crystal & symmetry & system & functional & remark & result & expt. \\
\hline
La2NiPtO6 & C2/m & - & r2SCAN+U and HSE06 & - & high-frequency dielectric constant 5.38; ionic dielectric constant 14.3; index of refraction (n) 2.32; optical anisotropy Δn 0.064; normal-incidence reflectance below the band gap 0.158; high-frequency polarizability α∞ 17.6 Å³ per formula unit & - \\
Tl2CeBiS4 & P2/m & - & r2SCAN+rVV10 & - & me*[010] 0.26 m_0; me* along [101] 0.26 m_0; electron m* at 6° relative to [10−1] 1.1 m_0 & - \\
Zr2Nb2C3 & R-3m & - & DFT-r2SCAN & - & net magnetization 0.00 μB/atom & - \\
AgAlGeSe4 & I-4 & - & DFT-HSE06 & - & calculated min. direct gap 2.51 eV & - \\
CaSnN2 & I-42d & - & DFT (LDA) & doubtful: it includes the strain energy of another functional's geometry & enthalpy of formation -0.90 eV/atom & - \\
ScB2C & Pbam & - & DFT-r2SCAN & - & elastic shear modulus 164 GPa; Young's modulus 386 GPa; lateral contraction ratio ν 0.18; D_calc 3.51 g cm⁻³; K 188 GPa; Ranganathan–Ostoja-Starzewski anisotropy index 0.61 & - \\
ZrTi2Ir2In3 & Amm2 & 193Ir Mössbauer spectrum & DFT-r2SCAN & - & iridium isomer shift referenced to metallic iridium 1.44 mm/s & - \\
BaHI & P4/nmm & holes & HSE06+SOC & - & thermopower at 900 K for a doping level of 1e+18 cm⁻³ 625 μV K⁻¹; thermopower at 900 K for a doping level of 1e+19 cm⁻³ 428 μV K⁻¹; thermopower at 900 K for a doping level of 1e+20 cm⁻³ 244 μV K⁻¹; thermopower at 900 K for a doping level of 1e+21 cm⁻³ 117 μV K⁻¹ & - \\
Na3Sr2SbO6 & C2/m & - & DFT-HSE06 & - & calculated energy band gap 4.02 eV & - \\
AuGeNbO5 & P21/c & - & DFT-r2SCAN & - & calculated min. direct gap 1.98 eV & - \\
NaPaN2 & R-3m & - & DFT-r2SCAN & - & enthalpy of formation -1.45 eV/atom & - \\
Ti3Ir2Au3 & P-62m & - & DFT-r2SCAN & - & resistivity × MFP, worst axis 28.1 ×10⁻¹⁶ Ω m² & - \\
alpha-Mg2C3 & - & +4.5% shear strain between [001] and [010] & DFT-r2SCAN & - & static dielectric constant κ 10.2 & - \\
K4ZnCl6 & R-3c & - & r2SCAN+rVV10 & - & in-plane (ab) hole effective mass 6.0 m_0; mh* along c 13 m_0 & - \\
SbICl8 & P41 & - & r2SCAN+rVV10 & - & hull distance 0.0 meV per atom; atomisation energy per atom 2.17 eV/atom; D_calc 3.09 g cm⁻³; formation energy E_f calculated with spin–orbit coupling (SOC) -0.692 eV/atom & SbICl8 (tetragonal): density 3 g/cm³ (single crystal, X-ray density, single-crystal X-ray diffraction) \\
NiNb2Te2O10 & P-1 & - & r2SCAN+U & - & hull distance 10 meV per atom; D_calc 5.73 g cm⁻³; formation energy E_f calculated with spin–orbit coupling (SOC) -2.037 eV/atom & - \\
Ho3ScO6 & R-3 & at 600 K & DFT-r2SCAN & - & upper cut-off frequency enclosing 50% of the integrated spectral thermal conductivity κ(ω) 55 cm-1; upper cut-off frequency enclosing 90% of the integrated spectral thermal conductivity κ(ω) 110 cm-1 & - \\
Mg8In3Ga2 & Cmmm & - & DFT-r2SCAN & - & width of the energy range where the principal components of Re ε differ in sign 0.00 eV; interband ε2 averaged over 800–2500 nm 41 & - \\
MgCu2GeTe2Se2 & Fmm2 & - & PET-OMAD-S (machine-learned potential) & - & enthalpy of formation -0.33 eV/atom & - \\
BaHgS2 & Pmc21 & - & r2SCAN+SOC & - & ratio of a-axis electrical conductivity to relaxation time at 900 K without doping 0.0016 ×10¹⁸ per Ω m s; undoped electrical conductivity over relaxation time along the b axis at 900 K 0.00041 ×10¹⁸ per Ω m s; ratio of c-axis electrical conductivity to relaxation time at 900 K without doping 0.00064 ×10¹⁸ per Ω m s & - \\
AgIn3Sb2Te2 & P-4m2 & holes & HSE06+SOC & - & maximum PF/τ at 300 K 4.3 ×10¹⁰ W/(m K² s); maximum PF/τ at 600 K 12 ×10¹⁰ W/(m K² s); maximum PF/τ at 900 K 20 ×10¹⁰ W/(m K² s) & - \\
LiAgInF5 & C2/c & - & DFT-r2SCAN & - & enthalpy of formation -2.48 eV/atom & - \\
Sc4W2Si3C3 & C2/c & - & DFT-r2SCAN & - & number of electrons in occupied 3d states per Sc atom 1.9; mean energy of the filled scandium 3d states measured from the Fermi level -2.72 eV; number of electrons in occupied 5d states per W atom 4.9; mean energy of the filled tungsten 5d states measured from the Fermi level -3.59 eV; number of electrons in occupied 3p states per Si atom 2.9; mean energy of the filled silicon 3p states measured from the Fermi level -3.51 eV & - \\
Ga3B2P5 & R3m & - & DFT-r2SCAN & - & lowest Γ-point phonon frequency excluding acoustic modes (imaginary reported as negative) 68.94 cm-1; Tr(κL)/3 at 300 K 32.91 W/(m·K); lattice thermal conductivity perpendicular to the c axis at 300 K 37.04 W/(m·K); lattice thermal conductivity in the c direction at 300 K 24.66 W/(m·K); average lattice thermal conductivity of the isotopically pure crystal at 300 K 34.96 W/(m·K) & - \\
Nb2InC MAX phase (10-10) surface & - & top layer In (out of Nb2In), then 2 Nb (out of Nb2In) and 2 C & DFT-r2SCAN & - & workfunction 4.02 eV & - \\
LaRhIrP2 & P4/nmm & - & DFT-r2SCAN & - & calculated energy band gap 0.00 eV & - \\
Ca3Au4Ga4 & Immm & - & DFT-r2SCAN & - & DOS at the Fermi level (SOC included) 0.42 per eV per atom & - \\
Na2ScGaS4 & I-4 & - & DFT (LDA) & doubtful & hole effective mass mh* harmonically averaged over directions 3.035 m_0 & - \\
MgBr2 on MoSTe & - & - & r2SCAN+rVV10 with HSE06 band edges & this method failed a lab check: barrier for holes & hole barrier from MoSTe into MgBr2 3.34 eV & - \\
MnNi3 & Pmmm & - & DFT-r2SCAN & - & reflectivity for light of wavelength 450 nm 59 %; reflectivity for light of wavelength 550 nm 58 %; reflectivity for light of wavelength 633 nm 60 %; reflectivity for light of wavelength 650 nm 60 % & - \\
Mg2CdSe3 & Cmc21 & - & a hybrid's calculation of manganese's light (HSE06 ΔSCF on r2SCAN+U's structure, scaled to measurement) & - & Mn²⁺ emission energy 2.22 eV & - \\
Ca2Mg(BO3)2 & C2/m & at 600 K & DFT-r2SCAN & - & size of cubic forces relative to harmonic forces in per cent for classical thermal motion 19; four-phonon percentage of the total scattering rate of heat-carrying phonons 27; tunnelling contribution as a percentage of thermal conductivity 35 & - \\